DFT results

[r2SCAN] BeGeAsP (I212121), (011) surface, ending in half a plane of As over Ge, from the bulk band edges: surface ionization energy = 4.96 eV
[HSE12] Mo4WS4Se6 (Cm), two-dimensional (2D) nanosheet, 2 layers (remark: doubtful): surface ionization energy = 6.00 eV
[LDA] ZnCaAsCl, two-dimensional (2D) nanosheet: ionization energy = 5.09 eV
[HSE06] ZnBeTe2 (I-42d), (102) surface, ending in Te over Zn2Be2Te2, from the bulk band edges: surface ionization energy = 5.64 eV
[r2SCAN+U] GdTi2O5 (Pbam), (101) surface, ending in Ti over GdO2, pattern: 2 of 2 that end so, from the bulk band edges: surface ionization energy = 3.18 eV
[r2SCAN] Ba3ZrSn2O9 (P-3m1), (01-11) surface, ending in ZrSn2O6 over Ba3O3, from the bulk band edges: surface ionization energy = 6.00 eV
[HSE06] SmSF (P4/nmm), (100) surface, ending in SmSF over SmSF, from the bulk band edges (remark: 4f levels left out): surface ionization energy = 6.11 eV
[r2SCAN+rVV10] In2CuAgSe4 (I-4), (001) surface plane, outermost layer half a plane of Se, subsurface CuIn, from the bulk band edges: surface ionization energy = 4.82 eV
[HSE06] Ca(H2PO4)2·H2O (P-1), (010) surface plane, outermost layer H, subsurface half a plane of O, H, O, H and O, from the bulk band edges: surface ionization energy = 8.68 eV
[HSE06] MoBa3O6 (C2/m), (100) surface plane, outermost layer 2 O, subsurface BaMo, from the bulk band edges: surface ionization energy = 5.90 eV
[WC] MgF2 (Pbcn), (010) surface, 5.6 Å film: surface ionization energy = 8.38 eV
[HSE06] orthorhombic tritantalum pentanitride, (100) surface plane, outermost layer Ta3N5, subsurface Ta3N5, from the bulk band edges: surface ionization energy = 6.07 eV; vs lab value: Ta3N5 (orthorhombic, Cmcm): surface ionisation energy = 6.2 eV (nanostructure, UPS)
[HSE06] hafnium trisulphide (P2_1/m), (001) surface plane, outermost layer 2 S, subsurface Hf, from the bulk band edges: surface ionization energy = 6.56 eV
[HSE06] AlSr3N3 (P2_1/c), (10-1) surface plane, outermost layer 2 Sr, subsurface SrAl, from the bulk band edges: surface ionization energy = 2.10 eV
[HSE03] NiHfGe (F-43m), (110) surface plane, 8.2 Å film: surface ionization energy = 4.03 eV
[r2SCAN] CoSrAsO6 (P312), (11-20) surface plane, 4.9 Å film: surface ionization energy = 7.39 eV
[HSE06] Zn2GaO2N (Cmc21), (010) surface, ending in Zn2GaO2N over Zn2GaO2N, from the bulk band edges: surface ionization energy = 6.76 eV
[r2SCAN] 2-manganese tetraphosphide, (100) surface plane, outermost layer P, subsurface P and P, from the bulk band edges: surface ionization energy = 5.33 eV
[HSE06] delafossite CuGaO2 (R-3m), (11-20) surface, ending in CuGaO2 over CuGaO2, from the bulk band edges: surface ionization energy = 5.42 eV
[HSE06] rubidium tetraiodozincate (P2_1/m), (011) surface plane, outermost layer Rb, subsurface I, from the bulk band edges: surface ionization energy = 6.03 eV
[PBEsol+SOC] LiCsI2 (P4/nmm), (001) surface plane, 10.5 Å film: surface ionization energy = 5.29 eV
[HSE06] wurtzite cuprous hydride, (11-20) surface plane, outermost layer CuH, subsurface CuH, from the bulk band edges: surface ionization energy = 4.98 eV
[r2SCAN+rVV10] K2Sn2Se3 (Pmmn), (010) surface: surface ionization energy = 4.29 eV
[r2SCAN] AlInSe2 (P-1), (010) surface plane, 10.1 Å film: surface ionization energy = 5.29 eV
[r2SCAN+rVV10] Ba3OS2 (P-3m1), (10-13) surface, ending in half a plane of O over Ba, from the bulk band edges: surface ionization energy = 4.03 eV
[r2SCAN+rVV10] In2SnTe2Se2 (P-3m1), (0001) surface: surface ionization energy = 4.61 eV
[r2SCAN+rVV10] La(H2PO2)3·H2O (P-1), (010) surface plane, outermost layer half a plane of H, subsurface O, from the bulk band edges: surface ionization energy = 7.83 eV
[r2SCAN] SrGa4O7 (C2/c), (110) surface, ending in GaO over O, from the bulk band edges: surface ionization energy = 6.40 eV
[HSE06] CdCoOS, (100) film, about 11 Å thick (on the ordered crystal's own axes), with Pb for the outermost Cd: ionization energy = 4.94 eV
[r2SCAN] CdMg2Se3 (Cc), (010) surface plane: surface ionization energy = 6.44 eV
[r2SCAN] PtCa4O6 (R-3c), (11-20) surface plane, outermost layer Ca2O2, subsurface Ca, from the bulk band edges: surface ionization energy = 4.03 eV
[HSE06] BiGaPt2Ti2 (I-42d), (101) surface plane, outermost layer Pt, subsurface TiBi, from the bulk band edges: surface ionization energy = 4.64 eV